ZnSiN2 (space group R3m) / revPBE+D3(BJ) / hole eff. mass (directional harmonic avg.) 0.617 m_e / G_VRH 92.95 GPa / isotropic Young's modulus in the Voigt–Reuss–Hill (VRH) scheme 239.7 GPa / stiffness matrix element C11 341.9 GPa / stiffness matrix element C12 123.3 GPa
TiTcRuSb (space group F-43m), element: Sb / a learned potential, harmonic, on a structure that the potential relaxed and DFT didn't / minimum optical mode frequency at Γ from a machine-learning force field (MLFF, imaginary modes negative) 210 cm⁻¹ / ML-potential frequency of the top Gamma-point phonon excluding the LO shift 244 cm⁻¹ / minimum phonon frequency over cell-doubling q-points with a machine-learned interatomic potential (negative values denote imaginary frequencies) 132 cm⁻¹ / largest imaginary phonon frequency from a machine-learning potential (given as negative, 0 if none) 0 cm⁻¹ / upper limit of the phonon spectrum predicted by an ML potential 323 cm⁻¹ / first moment of the normalised phonon DOS from a machine-learned potential 201 cm⁻¹
FeVO3 (space group R32), double counting: following, kelvin: 600 / PBEsol+DMFT at 600 K, paramagnetic / maximum persistent local magnetic moment along one axis in the paramagnetic state (DMFT) 4.7 μ_B / largest equal-time local moment along one axis in DMFT 4.77 μ_B
ε-TaN (space group P-62m), at a pressure of 3 GPa / r2SCAN / atomic volume 11.3 Å³ per atom; vs experiment: TaN (P-62m) at ambient pressure: volume = 11.34 Å³/atom (diffraction)
TaVC2 (space group P-6m2) / SevenNet-l3i5 (machine-learned potential) / lowest Γ-point phonon frequency excluding acoustic modes (imaginary reported as negative) 140.0 cm⁻¹
beta-SrCN2 (space group R-3m) / HSE06 / atomic volume 17.2 Å³ per atom; vs experiment: volume = 17.12 Å³/atom (293 K, diffraction)
KNiH3 (space group Pm-3m) / r2SCAN / computed lowest direct bandgap 1.65 eV
GeP2 (space group I-42m) / r²SCAN+rVV10 / calculated density 3.34 g cm⁻³ / E_compound − E_competing phases 23 meV per atom / cohesive energy (E_coh) 3.71 eV/atom
VP2O7 (space group Fdd2) / r²SCAN+rVV10 / maximum on-site magnetic moment 0.70 μ_B / Js 0.00 T / energetic preference for ferromagnetism over the lowest-lying alternative ordering -1 meV per magnetic atom
bütschliite K2Ca(CO3)2 / r²SCAN+rVV10 / formation energy per atom -2.22 eV/atom
CoOsAl2 (space group P4/mmm) / PBEsol / calculated density 10.04 g cm⁻³ / average nearest-neighbor distance 2.535 Å / average distance between Os and its 8 nearest neighbours 2.535 Å / average distance between Co and its 8 nearest neighbours 2.535 Å
argutite (GeO2), -3.6% biaxial (001) strain at constant perpendicular cell length / PBEsol / lowest Γ-point phonon frequency excluding acoustic modes (imaginary reported as negative) 102.5 cm⁻¹
SnGe4C (space group I-4m2) / PBEsol / formation energy per atom 0.49 eV/atom
TlYTe2 (space group R-3m) / r2SCAN / calculated density 6.51 g cm⁻³ / E_compound − E_competing phases -58 meV per atom / cohesive energy (E_coh) 3.95 eV/atom; vs experiment: density = 6.49 g/cm³ (α-NaFeO2 type, X-ray density)
GdIr5B3 (space group Pm) / r2SCAN / computed band-gap energy 0.00 eV
Na2TiNiH6 (space group P4mm) / r²SCAN+rVV10, for the best-conducting or the mean polarisation / threshold energy for interband transitions to give ε″ = 1 (most conductive or averaged polarisation) 0.49 eV / lowest plasmon energy for the electric field along the most conductive direction or averaged over directions 4.73 eV